PBE+D3 run on chalcostibite CuSbS2 in No. 62 finished: calculated direct band gap = 0.98 eV; vs experimental value: smallest direct gap = 1.41 eV (orthorhombic chalcostibite, powder, UV-VIS-NIR diffuse reflectance)
HSE06 run on orthorhombic Lu2TiO5 in No. 63 finished: calculated direct band gap = 4.88 eV
HSE06 run on tetragonal LiYCl4 in No. 88 finished: calculated direct band gap = 5.97 eV, calculated energy gap including spin-orbit interaction = 5.94 eV
HSE06 run on orthorhombic Na2SrI4 in No. 65 finished: calculated direct band gap = 4.73 eV, calculated energy gap including spin-orbit interaction = 4.39 eV